Simulation summary

Task: estimate the r2SCAN+rVV10 shifted to the HSE06 gap result for CdAu₂At₄ (space group I-42m).
Answer: refractive index at long wavelengths 2.78, electronic permittivity 7.70, refractive index at 589 nm 2.89, birefringence at long wavelengths 0.118, birefringence at 589 nm 0.019 and onset of direct absorption at 1 per μm 0.90 eV

Q: What does r2SCAN+rVV10 shifted to the HSE06 gap give for Sr4TeSe3 (space group P2/c)?
A: The refractive index at long wavelengths is 2.22, the electronic permittivity is 4.94, the refractive index at 589 nm is 2.35, the birefringence at long wavelengths is 0.001, the birefringence at 589 nm is 0.001 and the Abbe number is 13.

Task: estimate the r2SCAN shifted to the HSE06 gap result for Al₂CaSi₃O₁₀ (space group Cc).
Answer: refractive index at long wavelengths 1.52, electronic permittivity 2.30, refractive index at 589 nm 1.53, birefringence at long wavelengths 0.008, birefringence at 589 nm 0.008 and Abbe number 74
In experiments on Al2CaSi3O10 (dehydrated scolecite), the refractive index is 1.541 (at 589 nm, middle principal value, scolecite after loss of all water).

Task: estimate the r2SCAN shifted to the HSE06 gap result for Ca₃H₅Br (space group Cmcm).
Answer: refractive index at long wavelengths 1.99, electronic permittivity 3.97, refractive index at 589 nm 2.07, birefringence at long wavelengths 0.020, birefringence at 589 nm 0.028 and Abbe number 18

Task: estimate the r2SCAN shifted to the HSE06 gap result for K₅PO₄F₂ (space group Amm2).
Answer: refractive index at long wavelengths 1.48, electronic permittivity 2.19, refractive index at 589 nm 1.49, birefringence at long wavelengths 0.004, birefringence at 589 nm 0.005 and Abbe number 75

Task: estimate the r2SCAN+rVV10 shifted to the HSE06 gap result for C₁₄H₁₇NO₃ (space group Cc).
Answer: refractive index at long wavelengths 1.74, electronic permittivity 3.01, refractive index at 589 nm 1.78, birefringence at long wavelengths 0.218, birefringence at 589 nm 0.249 and Abbe number 19

Task: estimate the r2SCAN+U+rVV10 shifted to the HSE06 gap result for K2CaMnI6 (space group R-3).
Answer: refractive index at long wavelengths 1.92, electronic permittivity 3.70, refractive index at 589 nm 1.98, birefringence at long wavelengths 0.005, birefringence at 589 nm 0.004 and Abbe number 21

Q: What does r2SCAN+rVV10 shifted to the HSE06 gap give for CuPO₃ (space group Pbcm)?
A: The refractive index at long wavelengths is 1.76, the electronic permittivity is 3.11, the refractive index at 589 nm is 1.80, the birefringence at long wavelengths is 0.107, the birefringence at 589 nm is 0.129 and the Abbe number is 30.

Q: What does r2SCAN+U shifted to the HSE06 gap give for h-dysprosium manganite?
A: The refractive index at long wavelengths is 2.08, the electronic permittivity is 4.34, the refractive index at 589 nm is 2.19, the birefringence at long wavelengths is 0.094, the birefringence at 589 nm is 0.053 and the onset of direct absorption at 1 per μm is 2.61 eV.

Task: estimate the r2SCAN+rVV10 shifted to the HSE06 gap result for C₁₄H₂₀N₄S (space group P2₁).
Answer: refractive index at long wavelengths 1.88, electronic permittivity 3.53, refractive index at 589 nm 2.04, birefringence at long wavelengths 0.106, birefringence at 589 nm 0.245 and Abbe number 4.4

Task: estimate the r2SCAN+rVV10 shifted to the HSE06 gap result for C12H22O2 (space group P21).
Answer: refractive index at long wavelengths 1.60, electronic permittivity 2.56, refractive index at 589 nm 1.62, birefringence at long wavelengths 0.041, birefringence at 589 nm 0.046 and Abbe number 55

Q: What does r2SCAN shifted to the HSE06 gap give for Al₄Sc₂Sr₆O₁₅ (space group C2)?
A: The refractive index at long wavelengths is 1.79, the electronic permittivity is 3.22, the refractive index at 589 nm is 1.82, the birefringence at long wavelengths is 0.018, the birefringence at 589 nm is 0.018 and the Abbe number is 47.

Task: estimate the r2SCAN shifted to the HSE06 gap result for PbIrZrLi (space group F-43m).
Answer: refractive index at long wavelengths 3.97, electronic permittivity 15.8, refractive index at 589 nm 4.84, onset of direct absorption at 1 per μm 2.37 eV, calculated onset above band gap 0.38 eV and onset of direct absorption at 10 per μm 2.54 eV

Q: What does r2SCAN+rVV10 shifted to the HSE06 gap give for CdCs₂Cl₂F₂ (space group I4/mmm)?
A: The refractive index at long wavelengths is 1.65, the electronic permittivity is 2.74, the refractive index at 589 nm is 1.67, the birefringence at long wavelengths is 0.049, the birefringence at 589 nm is 0.054 and the Abbe number is 51.

Task: estimate the r2SCAN+U shifted to the HSE06 gap result for CoF2 (space group P42/mnm).
Answer: refractive index at long wavelengths 1.54, electronic permittivity 2.38, refractive index at 589 nm 1.55, birefringence at long wavelengths 0.020, birefringence at 589 nm 0.020 and Abbe number 67
Experiment gives CoF2 (P42/mnm) a refractive index of 1.547 (at 589 nm, along c) and an electronic permittivity of 2.25 (rutile, single crystal, in the basal plane, 300 K, infrared reflectivity).

Task: estimate the r2SCAN shifted to the HSE06 gap result for NaAuF₄ (sodium tetrafluoroaurate) (space group I4/mcm).
Answer: refractive index at long wavelengths 1.63, electronic permittivity 2.65, refractive index at 589 nm 1.65, birefringence at long wavelengths 0.109, birefringence at 589 nm 0.118 and Abbe number 41

Q: What does r2SCAN shifted to the HSE06 gap give for PuAcBa₂O₆ (space group P2₁/c)?
A: The refractive index at long wavelengths is 1.99, the electronic permittivity is 3.96, the refractive index at 589 nm is 2.03, the birefringence at long wavelengths is 0.018, the birefringence at 589 nm is 0.019 and the Abbe number is 33.

Task: estimate the r2SCAN+rVV10 shifted to the HSE06 gap result for LiTlSnS2 (space group C2/m).
Answer: refractive index at long wavelengths 2.98, electronic permittivity 8.89, refractive index at 589 nm 3.56, birefringence at long wavelengths 0.330, birefringence at 589 nm 0.542 and onset of direct absorption at 1 per μm 0.94 eV

Q: What does r2SCAN+rVV10 shifted to the HSE06 gap give for BiDyTl₂S₄ (space group P2/m)?
A: The refractive index at long wavelengths is 3.04, the electronic permittivity is 9.26, the refractive index at 589 nm is 3.59, the birefringence at long wavelengths is 0.083, the birefringence at 589 nm is 0.225 and the onset of direct absorption at 1 per μm is 1.93 eV.

Task: estimate the r2SCAN+rVV10 shifted to the HSE06 gap result for C₄HN₅ (space group P2₁/c).
Answer: refractive index at long wavelengths 1.79, electronic permittivity 3.22, refractive index at 589 nm 1.84, birefringence at long wavelengths 0.405, birefringence at 589 nm 0.440 and Abbe number 25

Task: estimate the r2SCAN+rVV10 shifted to the HSE06 gap result for Ba₄As₂O (space group Cmce).
Answer: refractive index at long wavelengths 2.72, electronic permittivity 7.40, refractive index at 589 nm 3.28, birefringence at long wavelengths 0.126, birefringence at 589 nm 0.019 and onset of direct absorption at 1 per μm 1.44 eV

Task: estimate the r2SCAN+rVV10 shifted to the HSE06 gap result for C₈H₁₄AgNO₅S (space group P-1).
Answer: refractive index at long wavelengths 1.74, electronic permittivity 3.03, refractive index at 589 nm 1.78, birefringence at long wavelengths 0.232, birefringence at 589 nm 0.271 and Abbe number 26

Task: estimate the r2SCAN+rVV10 shifted to the HSE06 gap result for Bi₂Au₃K₃ (space group R-3m).
Answer: refractive index at long wavelengths 3.54, electronic permittivity 12.5, refractive index at 589 nm 4.39, birefringence at long wavelengths 0.195, birefringence at 589 nm 0.544 and onset of direct absorption at 1 per μm 1.23 eV

Q: What does r2SCAN+rVV10 shifted to the HSE06 gap give for AgAs2Br (space group P3m1)?
A: The refractive index at long wavelengths is 3.21, the electronic permittivity is 10.3, the refractive index at 589 nm is 3.64, the birefringence at long wavelengths is 0.009, the birefringence at 589 nm is 0.486 and the onset of direct absorption at 1 per μm is 1.51 eV.